## tetragonal MoO2(101) grown on Sr3V2O8(01-12), fit 3
r²SCAN+rVV10 results
shortest distance across: 1.93 Å
interface dipole: 0.449 eV

## Sc5Co2Ge [I4/mcm]
r²SCAN results
volume: 19.1 Å³ per atom

## V2O5 [C2]
r²SCAN+rVV10 results
theoretical least direct gap: 1.87 eV
expt.: V2O5 (Pmmn): smallest direct gap 2.3 eV (powder, diffuse reflectance)

## CsBaCuF6 [C2/m]
r²SCAN results
electron mass (at 10° from the normal to the bc plane): 47 m_e

## orthorhombic LaYbO3 [Pnma]
r²SCAN results
gap slope with pressure: 0.9 meV/GPa
theoretical gap slope with log volume: -0.13 eV
theoretical least direct gap slope with log volume: -0.18 eV
log moment slope with log volume: 0.01
hydrostatic bulk modulus: 150 GPa

## Ag8Ga2Al3 [C2/m]
r²SCAN results
volume: 17.6 Å³ per atom

## YMgPdPt [F-43m]
r²SCAN results
volume: 18.8 Å³ per atom

## hexagonal Mg3BN3
PBE0 results
theoretical widest gap near the Fermi level: 3.306 eV
theoretical gap between filled and empty levels: 3.306 eV

## Bi3ScS6 [P2_1/m]
r²SCAN+rVV10 results
isochoric specific heat at 298 K: 0.270 J/(g K)

## Hf2FeAu [P4/mmm]
r²SCAN results
resistivity times mean free path along worst axis: 28.8 ×10⁻¹⁶ Ω m²

## Y2RhIrAl [Imm2]
PBEsol + SOC results
superconducting temperature at other mu star (0.10): 0.96 K
superconducting temperature at other mu star (0.16): 0.19 K

## CaMg6ZnO8 [P4/mmm], 300 K
r²SCAN results
lattice thermal conductivity within one 100 nm grain (a): 6.6 W/(m K)
lattice thermal conductivity within one 100 nm grain (b): 6.6 W/(m K)
lattice thermal conductivity within one 100 nm grain (c): 6.0 W/(m K)

## beta-ReCl4, (010) facet, terminated by 2 Cl, with 2 Cl beneath, from the bulk band edges
r²SCAN+rVV10 results
surface electron affinity: 5.44 eV

## Sc2S3 [C2/m], interstitial Li, in the growth that favours it most
r²SCAN with HSE06 band edges results
formation energy with Fermi level at valence band top (charge +1): -1.91 eV
formation energy with Fermi level at valence band top (charge 0): -0.01 eV

## BaHo2CoO5 [Pnma]
HSE06 results
remark: 4f moments left out
sizes of the largest moments within atomic spheres (Co): 2.51 μB

## TiMo [I4/mmm]
r²SCAN results
density: 7.491 g/cm³
mean distance to the nearest neighbour: 2.709 Å
lattice constant a: 4.473 Å
lattice constant c: 12.75 Å
mean distance from the Mo site to its 8 nearest neighbours: 2.724 Å